DFT results

Calculations on KCrF3 (C2/m) with r2SCAN+U yield a stiffness coefficient c$_{11}$ of 114 GPa, a stiffness coefficient c$_{12}$ of 45.5 GPa, a stiffness coefficient c$_{13}$ of 31.3 GPa, a stiffness coefficient c$_{22}$ of 89.7 GPa, a stiffness coefficient c$_{23}$ of 33.9 GPa and a stiffness coefficient c$_{33}$ of 81.3 GPa.
With r2SCAN+SOC, we obtain for Ga2TeSe4 (I4/m) an intrinsic Seebeck coefficient at 900 K with DOS scattering of -588 μV K⁻¹.
Calculations on In$_{2}$GeTe (I-42d) (at a temperature of 600 K) with r2SCAN+rVV10 yield a force from third-order IFCs as % of that from second-order IFCs at classical thermal displacements of 28, a four-phonon percentage of the total scattering rate of heat-carrying phonons of 33 and a coherences' conductivity κ$_{C}$ as a percentage of total lattice thermal conductivity of 6.
With DFT (r2SCAN), we obtain for Sc2PtAu (Amm2) a worst-axis ρ$_{0λ}$ of 19.5 ×10⁻¹⁶ Ω m².
Calculations on MgTi2O2(PO4)2 (Fdd2) with DFT (r2SCAN) yield an E$_{hull}$ of 91 meV/atom, a cohesive energy per atom of 5.92 eV per atom and a density of 3.20 g/cm^3.
With DFT (r2SCAN), we obtain for LiInTeS4 (Imma) an electron effective mass m$_{e}$* along the b direction of 0.17 m₀, a c-axis electron effective mass of 0.47 m₀ and an electron effective mass along a of 0.51 m₀.
With TPSS, we obtain for metacinnabar (HgS) an average volume per atom of 27.1 A^3/atom. Experiment gives it a volume of 25.05 Å³/atom (diffraction).
Calculations on Zr$_{3}$Co$_{6}$Ge$_{2}$ (Im-3m) with DFT (r2SCAN) yield a density of states at the Fermi level of 0.76 per eV per atom.
With hybrid DFT (HSE06), we obtain for TiGa$_{2}$Al (I4/mmm) a bulk modulus B$_{0}$ of 113 GPa.
Calculations on holes in Mg$_{5}$Te$_{4}$S (I-4m2) with HSE06+SOC yield a maximum PF/τ at 300 K of 6.2 ×10¹⁰ W/(m K² s), a maximum PF/τ at 600 K of 19 ×10¹⁰ W/(m K² s) and a maximum PF/τ at 900 K of 35 ×10¹⁰ W/(m K² s).
Calculations on CuAu-ordered Ga2AsP (P-4m2) with HSE06+SOC yield an intrinsic Seebeck coefficient at 900 K with DOS scattering of -342 μV K⁻¹.
With rVV10, we obtain for CuAlTe2 (Pm) (at 1 GPa) a lowest ω$_{opt}$(Γ) (< 0 if imaginary) of 30.76 1/cm.
With r2SCAN+SOC, we obtain for BiAcRb2S4 (P2/m, no. 10) a reciprocal of the direction-averaged inverse hole effective mass of 0.807 m₀.
With DFT (r2SCAN), we obtain for Y$_{2}$IrZn (Fm-3m) a density of states at the Fermi level of 0.50 per eV per atom.
Calculations on zircon-type HfSiO$_{4}$(100) covered by bcc K(110) with r2SCAN+rVV10 (remark: this method failed a lab check: work of separation) yield an interface separation energy of 0.587 J m⁻².
Calculations on orthorhombic FeSe$_{2}$(101) covered by tetragonal Ba$_{2}$ZnN$_{2}$(001) with r2SCAN+rVV10 yield an interface separation energy of 0.76 J m⁻², a shortest interatomic distance across the interface of 3.39 Å and an interfacial dipole shift of -2.90 eV.
Calculations on SnPd$_{2}$Cu (Fm-3m) with hybrid DFT (HSE06) yield a formation enthalpy of -0.57 eV per atom.
With DFT (LDA), we obtain for CsCl-type RuGa an average volume per atom of 13.1 A^3/atom. Measurements on it find a volume of 13.64 Å³/atom (diffraction).
Calculations on BaTiGe$_{2}$O$_{7}$ (C2) with r2SCAN shifted to the HSE06 gap yield a n$_{∞}$ of 1.93, an electronic dielectric constant of 3.73, an optical constant n at 589 nm of 1.98, an optical birefringence (λ → ∞) of 0.045, a birefringence Δn at 589 nm of 0.049 and a reciprocal dispersive power of 30.
Calculations on Ag2CuIn (P4/mmm) with DFT (r2SCAN) yield a lowest ω$_{opt}$(Γ) (< 0 if imaginary) of 72.83 1/cm.
With r2SCAN+rVV10, we obtain for amorphous Sn-In-Ga-O (cation ratio Sn:In:Ga = 44:29:27) (remark: a learned potential made the glass) a density of 6.400 g/cm^3, a Young's modulus of elasticity of 124.844 GPa, a mean cationic coordination number ⟨CN⟩ of 5.518, an average bond distance of 2.056 Å and an E$_{form}$ of -1.824 eV per atom.
With DFT (r2SCAN), we obtain for ScZrNi (Pnma) a formation enthalpy of -0.36 eV per atom.
Calculations on Cs5RbAu4I2 (C2/m) with hybrid DFT (HSE06) yield a formation enthalpy of -0.74 eV per atom.
With DFT (r2SCAN), we obtain for Sn$_{5}$Te$_{6}$ (R-3m) a Drude plasma frequency of 2.5 eV, a root mean square electron velocity on the Fermi surface of 0.46 ×10⁶ m/s, a DOS at E$_{F}$ summed over both spin channels of 0.39 per eV per atom, a λ$_{e}$-ph of 0.53, a transport electron-phonon coupling constant of 0.58 and a λ$_{tr}$-weighted median phonon energy of 7.5 meV.
Calculations on GaAlP$_{2}$ (I-42d) with r2SCAN+SOC yield a split-off energy Δ$_{so}$ of 0.068 eV, a hole-band spin splitting of 0.00 meV and a spin splitting of the conduction band of 0.00 meV.
With r2SCAN+rVV10, we obtain for amorphous Ge28Se49S23 (remark: a learned potential made the glass; this method failed its lab check; its conductivities tend to be low) an Allen–Feldman thermal conductivity κ$_{AF}$ at 300 K of 0.144 W/(m·K) and a thermal diffusivity at 300 K of 0.114 mm²/s.
With hybrid DFT (HSE06), we obtain for CaCd$_{3}$O$_{4}$ (Pm-3m) an average volume per atom of 13.2 A^3/atom.
Calculations on C$_{3}$H$_{7}$N$_{3}$O$_{5}$ (C2/c) with hybrid DFT (HSE06) yield a calculated min. direct gap of 6.72 eV and a calculated electronic band gap E$_{g}$ with SOC included of 6.71 eV.
Calculations on C$_{9}$H$_{27}$Si$_{3}$Sn (R32) with r2SCAN+rVV10 yield an average Sn Bader charge of -0.03 e, an average Si Bader charge of 2.18 e, an average C Bader charge of -0.77 e and an average H Bader charge of 0.01 e.
With DFT (LDA), we obtain for the (10-12) surface of La$_{5}$Pb$_{3}$ (P6$_{3}$/mcm) a specific surface energy of 0.85 J m⁻².
With DFT-PBEsol, we obtain for ZnInAlS$_{4}$ (I-4) (-1.5% equibiaxial strain in (100)) a lowest ω$_{opt}$(Γ) (< 0 if imaginary) of 89.20 1/cm, an average electronic part of the relative permittivity of 5.909 and a directionally averaged long-wavelength refractive index of 2.431.
With DFT (r2SCAN), we obtain for Ga$_{3}$Al$_{5}$ (Fmmm) an occupation n_4s per Ga atom of 1.2, an occupied Ga 4s band centre relative to E$_{F}$ of -5.73 eV, an occupation n_4p per Ga atom of 2.1, an occupied Ga 4p band centre relative to E$_{F}$ of -4.50 eV, an occupation n_3p per Al atom of 1.9 and an occupied Al 3p band centre relative to E$_{F}$ of -4.77 eV.